{"formula": "monoclinic Ag6AsPS8", "sg": "Pm, #6", "case": "-1.6% strain applied along the [100] axis", "xc": "r2SCAN", "remark": "without LO-TO splitting", "highest-frequency Γ mode without LO–TO splitting [1/cm]": 515}
{"formula": "tetragonal Ag4CuAu3Sb4", "sg": "I-42m, #121", "xc": "PET-MAD-S 1.6 (machine-learned potential)", "enthalpy of formation [eV/atom]": 0.1}
{"formula": "orthorhombic SrMgAuGa2", "sg": "Imm2, #44", "xc": "r2SCAN", "λ at the reflectance dip [nm]": 690, "reflectance at the dip minimum [%]": 50}
{"formula": "monoclinic C11H14O4", "sg": "P21, #4", "xc": "r2SCAN+rVV10", "m_e* along a [m0]": 3.7, "electron effective mass along [010] [m0]": 9.7}
{"formula": "AuSiAs", "sg": "C2", "case": "at 300 K", "xc": "r2SCAN", "median v_g of heat-carrying phonons along the direction of lowest κ [km/s]": 1.4, "median relaxation time τ of the heat carriers in the most thermally resistive direction [ps]": 150}
{"formula": "rhombohedral IrCo2AgAl4", "sg": "R-3m, #166", "xc": "PBEsol", "density of states within about 0.2 eV of the Fermi energy [states/eV per atom]": 0.646}
{"formula": "Ta3Ir4Zn", "sg": "P4/mmm", "xc": "r2SCAN", "ε″ (interband, 3 eV)": 24, "ε″ (interband, 5 eV)": 12}
{"formula": "hexagonal ZrCu3Zn2", "sg": "P63/mmc, #194", "xc": "r2SCAN", "bulk resistivity times mean free path along the axis where the product is largest [×10⁻¹⁶ Ω m²]": 17.5}
{"formula": "tetragonal TiRh2Cu", "sg": "P4/mmm, #123", "xc": "PBEsol", "minimum optical phonon frequency ω_min at the Γ point (imaginary modes negative) [1/cm]": 154.8, "ρ_ab (phonon-limited, 300 K) [uOhm cm]": 26.28, "phonon-limited electrical resistivity ρ_c at 300 K [uOhm cm]": 45.19, "λ_e-ph": 0.424, "electron mean free path λ (300 K) [nm]": 4.052}
{"formula": "monoclinic Ag2MgGeTe4(010)", "sg": "Pc, #7", "xc": "r2SCAN+rVV10", "surface ionisation energy [eV]": 5.5}
{"formula": "tetragonal Co4Ni4Pd", "sg": "I4/mmm, #139", "xc": "r2SCAN+DMFT at 600 K with a fixed double counting", "magnetic-ion PDOS normalized to the total DOS at the poorer DMFT gap edge (0 when the gap is absent or determined by a wide band) [%]": 0.00}
{"formula": "trigonal Ca2TeF2", "sg": "P-3m1, #164", "case": "(11-20) in-plane biaxial strain of -1%", "xc": "r2SCAN+SOC", "remark": "doubtful", "harmonic mean of the directional hole effective masses [m0]": 0.590}
{"formula": "tetragonal NpIr2Si2", "sg": "P4/nmm, #129", "xc": "r2SCAN", "bulk resistivity times mean free path along the axis where the product is largest [×10⁻¹⁶ Ω m²]": 37.5}
{"formula": "Pm-3n Nb3Te(100) on I4/mmm Ba2HfS4(001)", "xc": "r2SCAN+rVV10", "remark": "this method failed a lab check: work of separation", "work per unit area to separate the interface into two free surfaces [J m⁻²]": 1.22}
{"formula": "triclinic NaFe2Mo3O12", "sg": "P-1, #2", "xc": "HSE06", "calculated band gap E_g [eV]": 1.0}
{"formula": "monoclinic In2Sb2SeSTe4", "sg": "Cm, #8", "xc": "PET-MAD-S 1.6+D3(BJ) (machine-learned potential)", "bulk modulus B_0 [GPa]": 29}
{"formula": "orthorhombic NbRuB3", "sg": "Cmcm, #63", "xc": "r2SCAN", "niobium 4d density of states at the Fermi energy per eV per niobium atom": 0.60, "ruthenium 4d density of states at the Fermi energy per eV per ruthenium atom": 0.96, "boron 2p density of states at the Fermi energy per eV per boron atom": 0.069}
{"formula": "hexagonal CaMg2Cu9", "sg": "P63/mmc, #194", "xc": "r2SCAN", "average QTAIM atomic volume of Ca [Å³]": 12.8, "average QTAIM atomic volume of Mg [Å³]": 6.4, "average QTAIM atomic volume of Cu [Å³]": 16.3}
{"formula": "tetragonal hafnium diphosphide", "sg": "P4/nmm, #129", "xc": "OFR2", "density of states within about 0.2 eV of the Fermi energy [states/eV per atom]": 0.319}
{"formula": "monoclinic Fr2UTe3", "sg": "C2/m, #12", "xc": "r2SCAN+rVV10", "U–Te nearest-neighbor distance [Å]": 3.10, "Fr–Te nearest-neighbor distance [Å]": 3.65}
{"formula": "monoclinic Ba2Sr2Ag3", "sg": "C2/m, #12", "xc": "r2SCAN", "mean Bader effective charge Q_B of Ba [e]": 1.11, "mean Bader effective charge Q_B of Sr [e]": 0.99, "mean Bader effective charge Q_B of Ag [e]": -1.40}
{"formula": "Na4NiTeO6", "sg": "P-1", "xc": "r2SCAN+U shifted to the HSE06 gap", "E_onset (direct absorption, α = 1/μm) [eV]": 4.86, "calculated absorption threshold measured from the band-gap energy [eV]": 1.00, "E_onset (direct absorption, α = 10/μm) [eV]": 5.40, "direct-transition absorption coefficient α(589 nm) [per μm]": 0.00, "maximum theoretical PV efficiency for a 0.5-micrometer-thick absorber (direct absorption only) [%]": 0.0}
{"formula": "monoclinic PbInClF2", "sg": "P21/m, #11", "xc": "r2SCAN+rVV10", "energy above the convex hull [meV atom⁻¹]": 102, "crystal binding energy relative to isolated atoms [eV/atom]": 3.68, "ρ_calc [g cm⁻³]": 5.72, "formation enthalpy with spin-orbit coupling [eV/atom]": -1.839}
{"formula": "tetragonal CsNb4O5F", "sg": "P4/mmm, #123", "xc": "time-dependent r2SCAN", "main EELS peak energy (TDDFT) [eV]": 24.8}
{"formula": "K2NaAgO2", "sg": "P-4m2", "xc": "r2SCAN+D3(BJ)-ATM", "largest normal-mode wavenumber at the simulation cell's Brillouin-zone center [1/cm]": 340.5, "mixing energy relative to KNaO and KAgO in the P4/nmm structure [meV atom⁻¹]": 7.315}
{"formula": "tetragonal ScHfRu2", "sg": "P4/mmm, #123", "xc": "r2SCAN", "ε″ (interband, 3 eV)": 14, "ε″ (interband, 5 eV)": 15}
{"formula": "monoclinic Mn2F7", "sg": "C2/c, #15", "xc": "r2SCAN+U+rVV10", "number of 3d electrons per manganese atom in filled states": 4.7, "centre of gravity of the occupied Mn 3d states with respect to the top of the valence band [eV]": -4.58, "number of 2p electrons per fluorine atom in filled states": 5.5, "centre of gravity of the occupied F 2p states with respect to the top of the valence band [eV]": -4.14}
{"formula": "tetragonal BaYCuFeO5", "sg": "I4/mmm, #139", "xc": "r2SCAN+U", "maximum magnetic moment on an individual atom [μB]": 3.69, "magnetisation μ_0M [T]": 0.00, "FM stabilisation energy against the most favourable competing order [meV per magnetic atom]": -176}
{"formula": "monoclinic Ba3AgNb2O9", "sg": "C2/m, #12", "xc": "r2SCAN", "magnetic moment [Bohr magnetons per atom]": 0.0}
{"formula": "benitoite-type BaSi4O9", "xc": "an estimate of Ce³⁺'s light (PBEsol ΔSCF and a learned potential's force constants)", "estimated ΔE_Stokes(Ce³⁺) [eV]": 0.29, "est. emission FWHM per band (Ce³⁺ doublet, 300 K) [meV]": 224}
{"formula": "ScZr2NiIr2Al3", "sg": "Amm2", "xc": "r2SCAN", "unscreened plasma energy of the conduction electrons [eV]": 3.99, "smallest principal value of unscreened ħω_p [eV]": 2.41, "lowest plasmon excitation energy [eV]": 16.46, "solar absorptance of an opaque sample [%]": 42, "light transmittance τ_v of a 10 nm layer [%]": 18, "spectral extent of optical hyperbolicity [eV]": 0.00}
{"formula": "monoclinic sodium titanium(III) diphosphate", "sg": "P21/c, #14", "xc": "r2SCAN+U", "mean atomic volume [Å³/atom]": 12}